First-principles data

GaAlCl4 (No. 62) was studied in r2SCAN+D4, where its enthalpy of formation equals -1.51 eV per atom.
ScP3 (Im-3) was studied in r²SCAN, where its V/N equals 21.6 Å3/atom.
Tl2MgO4 (Fd-3m) was studied in r²SCAN, where its theoretical band gap Eg equals 0.85 eV.
Experiment gives NaNCO (F5_1 type, R3m) at ambient pressure a density of 1.937 g/cm³. Experiment gives NaNCO (R3m) at ambient pressure a = 3.576, c = 15.1 Å. Within r²SCAN, NaNCO (No. 160) (at 2 GPa) is found to have a lattice parameter a of 3.457 Å, a unit-cell parameter c of 15.03 Å, a ρ of 2.081 g/cm^3, a ⟨dNN⟩ of 1.492 Å, a smallest first-neighbour distance of nitrogen of 1.183 Å and a longest center-to-vertex distance in the N coordination polyhedron of 1.183 Å.
Experimentally, unstrained CaSe (Fm-3m) has a highest zone-centre phonon of 168 cm⁻¹ (single crystal, infrared reflection). Within GGA-PBEsol, rocksalt CaSe (+2% biaxial strain in the (001) plane) (remark: without LO-TO splitting) is found to have a maximum zone-center phonon frequency (no LO-TO splitting) of 193 cm^-1.
Experimentally, CsSnBrI2 (alloy, Pm-3m) has a band gap of 1.37 eV (film, optical absorption onset). CsSnBrI2 perovskite (No. 123) (-1.5% biaxial strain in the (001) plane) was studied in LAK, where its theoretical minimum direct band gap equals 0.448 eV.
Within r²SCAN, NaCuF4 (Cmc21) is found to have a theoretical smallest valence-to-conduction band separation at the same k-point of 1.59 eV.
Within HSE, Lu3Zn2P3S2 (No. 160) is found to have a theoretical smallest valence-to-conduction band separation at the same k-point of 2.25 eV.
Within MACE-MPA-0 (machine-learned potential), TiRhAl2 (No. 123) is found to have a lowest ω_opt(Γ) (< 0 if imaginary) of 85.23 cm^-1.
ZrTa3C4 (P21/m) was studied in MACE-MPA-0 (machine-learned potential), where its Voigt–Reuss–Hill shear modulus equals 217.1 GPa and its isotropic Young's modulus in the Voigt–Reuss–Hill (VRH) scheme equals 540.9 GPa.
Within HSE, LiZnSb (No. 129) is found to have a theoretical band gap Eg of 0.24 eV.
Li2VO2 (No. 164) was studied in r2SCAN+rVV10, where its theoretical smallest valence-to-conduction band separation at the same k-point equals 2.51 eV.